DFT results

When the (114) surface of NiCu2Zn5 intermetallic [I4/mmm] (top layer NiCu2Zn5, then NiCu2Zn5) is calculated with DFT (r2SCAN), the change in distance of the outermost Cu atoms from the slab midplane on relaxation is -0.02 Å, the change in distance of the outermost Zn atoms from the slab midplane on relaxation is 0.14 Å and the change in distance of the outermost Ni atoms from the slab midplane on relaxation is -0.20 Å.
When Zr5Ge2Te2 [Cmce] is calculated with DFT (r2SCAN), the absorption cross section per particle volume (C_abs/V) for a small sphere immersed in water, 400 to 700 nm is 17 μm²/μm³ and the absorption cross section per particle volume (C_abs/V) for a small sphere immersed in water, 700 to 1350 nm is 6.0 μm²/μm³.
We ran DFT (r2SCAN) on BaMg3Zn2 intermetallic [C2/m] and found that its absorption cross section per particle volume (C_abs/V) for a small sphere immersed in water, 400 to 700 nm is 19 μm²/μm³ and its absorption cross section per particle volume (C_abs/V) for a small sphere immersed in water, 700 to 1350 nm is 4.6 μm²/μm³.
When the zirconium nickel antimonide ZrNi9Sb2 [P4/mmm] is calculated with DFT (r2SCAN), the ΔEf is -0.20 eV atom⁻¹.
We ran r²SCAN shifted to the HSE06 gap + SOC on LiPb2B5O10 [P2_1/m] and found that its zero-frequency electronic refractive index is 1.85, its high-frequency relative permittivity is 3.42, its refractive index at 589 nm is 1.89, its long-wavelength refractive-index anisotropy is 0.030, its Δn at 589 nm is 0.034 and its Abbe coefficient is 31.
When Sb2TeSe2 [R-3m] is calculated with r²SCAN+rVV10, the ratio of bulk modulus to shear modulus is 1.62, the speed of sound (longitudinal) is 3.20 km s⁻¹, the S-wave velocity VS is 1.86 km s⁻¹, the average sound speed v_avg is 2.07 km s⁻¹, the Debye temperature TD is 200 K and the minimum lattice thermal conductivity is 0.41 W/m-K.
When Hf2RhPt intermetallic [Cmcm] is calculated with DFT (r2SCAN), the reflectance (λ = 450 nm) is 44 %, the reflectance (λ = 550 nm) is 47 %, the reflectance (λ = 633 nm) is 52 % and the reflectance (λ = 650 nm) is 53 %.
We ran r²SCAN+rVV10 on C18H14HgN4S2 [P-1] and found that its energy above the convex hull is 247 meV/atom, its atomisation energy per atom is 5.01 eV atom⁻¹, its mass density is 2.24 g/cc and its E_form (SOC) is 0.053 eV atom⁻¹.
We ran r²SCAN+rVV10 on the potassium silver thorium telluride K2Ag2ThTe4 [C2/m] and found that its ΔEf is -1.04 eV atom⁻¹.
When tetragonal perovskite SrNbO3 [I4/mcm] is calculated with DFT (r2SCAN), the shear modulus is 83 GPa.
When the copper tantalum niobium antimonide Cu2TaNb3Sb6 [Fmm2] is calculated with DFT (PBEsol), the ΔEf is -0.21 eV atom⁻¹.
We ran DFT (r2SCAN) on Mo2NiRh [Pmmn] and found that its ε2^inter(0.5 eV) is 118, its ε2^inter(0.75 eV) is 69, its ε2^inter(1 eV) is 56, its ε2^inter(1.25 eV) is 43, its ε2^inter(1.5 eV) is 40 and its ε2^inter(2 eV) is 34.
We ran r²SCAN+rVV10 on Sr2SbO2Te2 [C2/m] and found that its DOS at EF is 0.19 per eV per atom.
When a F-43m AlP (110)/I-43d Bi4Ge3O12 (110) junction is calculated with r²SCAN+rVV10 with HSE06 band edges, the barrier height for holes going from the film to the substrate is 1.59 eV and the barrier height for electrons going from the substrate to the film is -0.730 eV.
When Hf2IrGa [P21/m] is calculated with DFT (r2SCAN), the electron occupation of the 4p subshell per gallium atom is 2.6 and the EF-referenced center of mass of the occupied Ga 4p partial DOS is -2.90 eV.
When the cesium neptunium vanadium iodide CsNpVI6 [P312] is calculated with r²SCAN+U+rVV10, the magnetic polarization J is 0.027 T.
When β1-NiZn is calculated with DFT (r2SCAN) (remark: without LO-TO splitting), the highest-frequency Γ mode without LO–TO splitting is 264 cm^-1.
We ran r²SCAN+rVV10 on the lanthanum boride LaB [Cmcm] and found that its absolute value of eQV_zz/h at the boron nucleus is 1.41 MHz and its maximum boron nuclear quadrupole resonance (NQR) frequency is 0.703 MHz.
We ran r²SCAN with HSE06 band edges on interstitial hydrogen in magnesium beryllium tin phosphide MgBeSn2P4 [I-4] and found that its trap level Et − Ev (−1/+1) is 1.25 eV and its trap depth Ec − Et (−1/+1) is 0.63 eV.
We ran hybrid DFT (HSE06) on O 1s in Sr2CuO3 (distrontium cuprate) [Immm] and found that its EB measured from E_VBM is 526.69 eV.
We ran DFT (r2SCAN) on Sr2MgPd3Ga4 intermetallic [P-4m2] and found that its ε2^inter(3 eV) is 4.3 and its ε2^inter(5 eV) is 3.9.
When Li2H6PtO6 [P-3] (-2.25% biaxial strain in the (0001) plane, other dimensions held) is calculated with MACE-MPA-0+D3(BJ) (machine-learned potential), the ΔE vs. the undeformed cell is 3.279 meV/atom and the mean biaxial stress (tension positive) is -3.376 GPa.
When RuGa2 intermetallic [Fddd] is calculated with r²SCAN+D3, the unit-cell edge length a is 4.703 Å, the b is 8.134 Å and the lattice constant c is 8.655 Å. In the lab, it shows a = 8.19, c = 8.712 Å (orthorhombic TiSi2 type, ceramic, powder XRD, on the paper's own axes).
We ran DFT (r2SCAN) on LaCo2SbAs [Fmm2] and found that its DOS within ~0.4 eV of EF is 0.479 states/eV per atom, its spin polarisation of the electronic states near the Fermi level is -8.12 %, its maximum phonon frequency at Γ (simulation cell) is 261.1 cm^-1, its maximum local spin moment is 1.052 μ_B and its enthalpy of mixing ΔH_mix from the I4/mmm end members LaCo2As2 and LaCo2Sb2 is 12.51 meV/atom.
We ran PBE0 on CdTe (cadmium telluride) [P6_422] and found that its calculated electronic band gap is 1.51 eV. Experimentally, CdTe (F-43m) has a band gap of 1.47 eV (300 K).
We ran DFT (r2SCAN) on the potassium sodium titanium oxide KNaTiO3 [C2/c] and found that its static dielectric constant ε0 is 10.5.
When Ho3Tl5 intermetallic [Cmcm] is calculated with DFT (r2SCAN), the shear modulus is 23.5 GPa, the elastic modulus (E) is 62.6 GPa, the negative ratio of transverse to axial strain is 0.33, the mass density is 12 g/cc, the hydrostatic bulk modulus is 62.6 GPa and the universal elastic anisotropy index is 0.35.
We ran r²SCAN+rVV10 on SrIr4Bi12 [Im-3] and found that its lightness (L*) is 81, its CIELAB red-green coordinate a* is 0.00, its CIELAB yellow-blue coordinate b* is 0.00 and its CIELAB chroma C* is 0.00.
When conduction electrons in lanthanum tungsten oxide La6WO12 [R-3] is calculated with r²SCAN + SOC (remark: The electrons are so heavy that they may hop rather than move in bands, which the calculation assumes), the Seebeck coefficient at 300 K and a carrier concentration of 1e+18 cm⁻³ is -757 uV/K, the Seebeck coefficient at 300 K and a carrier concentration of 1e+19 cm⁻³ is -558 uV/K, the Seebeck coefficient at 300 K and a carrier concentration of 1e+20 cm⁻³ is -359 uV/K and the Seebeck coefficient at 300 K and a carrier concentration of 1e+21 cm⁻³ is -151 uV/K.
We ran r²SCAN shifted to the HSE06 gap on NaCaZnScSi4O12 [C2] and found that its zero-frequency electronic refractive index is 1.69, its high-frequency relative permittivity is 2.86, its refractive index at 589 nm is 1.71, its long-wavelength refractive-index anisotropy is 0.029, its Δn at 589 nm is 0.030 and its Abbe coefficient is 65.
We ran DFT (r2SCAN) on KTl2ReF8 [P2/m] and found that its mean K Bader volume is 21.4 Å3, its mean Tl Bader volume is 33.4 Å3, its mean Re Bader volume is 10.2 Å3 and its mean F Bader volume is 16.7 Å3.
When Lu2Co(SO4)2(TeO3)2 [P-1] is calculated with r²SCAN+U, the √⟨u²⟩ per Cartesian component for Lu at 0 K is 0.032 Å, the √⟨u²⟩ per Cartesian component for Co at 0 K is 0.042 Å, the √⟨u²⟩ per Cartesian component for Te at 0 K is 0.035 Å, the √⟨u²⟩ per Cartesian component for S at 0 K is 0.042 Å and the √⟨u²⟩ per Cartesian component for O at 0 K is 0.061 Å.